Simulation summary

According to AM05, K4Nb2S11 in Pca21 has a lattice constant a of 13.406 Å, a lattice constant b of 7.531 Å and a lattice constant c of 18.188 Å. Experimentally, it has a = 13.107, b = 7.471, c = 17.966 Å (293 K, diffraction, on the paper's own axes).
According to r²SCAN, a (100)-oriented Mg3SbN surface in Pm-3m (terminated by half a plane of MgSb, with Mg2N beneath) has a filled surface states above valence top of 0.24 eV, an empty surface states below conduction bottom of 0.17 eV and a tensile surface stress averaged over directions of 0.3 N/m.
At the HSE level, HfTe in I41md shows a calculated band gap of 0.00 eV.
At the r2SCAN+U level, Sr3NiRh2O9 in P-3m1 shows a site moments (Ni) of 1.67 μB and a site moments (Rh) of 0.98 μB.
At the HSE level, Ba2F5 in Ibam shows a calculated gap of one spin of 9.57 eV.
According to r2SCAN+rVV10, CuAu-ordered copper indium telluride has a hole mass (in the ab plane) of 0.55 m_e and a hole mass (along c) of 0.55 m_e. As measured, CuInTe2 (I-42d) has a hole mass of 0.85 m_e (in the basal plane, from free carrier effects, infrared reflectivity) and a hole mass of 0.66 m_e (along c).
At the r²SCAN level, Cs4BiAsO5 in Cm shows an energy of formation of -1.60 eV per atom.
According to AM05, RbKAlF5 in Pmmm (remark: doubtful: it includes the strain energy of another functional's geometry) has an energy of formation of -3.15 eV per atom.
At the r2SCAN+rVV10 level, Th(C2O4)2·4H2O in C2/c shows a mean Bader charge (Th) of 2.97 e, a mean Bader charge (H) of 0.64 e, a mean Bader charge (C) of 1.75 e and a mean Bader charge (O) of -1.26 e.
According to BEEF-vdW, Ta3PtN in Pm-3m has a lowest optical phonon at the zone centre (negative if imaginary) of 86.84 cm⁻¹.
According to r²SCAN, RuSe2 in Pa-3 (at 600 K) has a lattice thermal conductivity of 11 W/(m K), an isotopically pure lattice thermal conductivity of 12 W/(m K), a lattice thermal conductivity in 100 nm grains of 8.5 W/(m K), a lattice thermal diffusivity of 4.9 mm²/s, an isochoric heat capacity of 2.29 MJ/(m³ K) and a heat capacity weighted anharmonic linewidth percent of frequency of 0.44.
At the r2SCAN shifted to the HSE06 gap+SOC level, SrPbSe2 in P4/mmm shows a calculated onset above band gap of 0.13 eV, an onset of direct absorption at 10 per μm of 1.56 eV, a direct absorption at 589 nm of 26 per μm and an efficiency of an ideal solar cell 0.5 μm thick by direct absorption of 13.6 %.
According to r²SCAN, Ru4C in R-3m has a volume of 12.1 Å³ per atom.
At the AM05 level, HfNb2In in P4/mmm shows a density of states within about 0.2 eV of the Fermi level of 0.952 states/eV per atom.
According to r²SCAN, strontium zirconate (SrZrO3) in R-3 has a mean electron mass of 2.00 electron masses.
According to r²SCAN, Cu2Cd Laves phase in P63/mmc has a mean on site force constant (Cu) of 100 N/m and a mean on site force constant (Cd) of 69 N/m.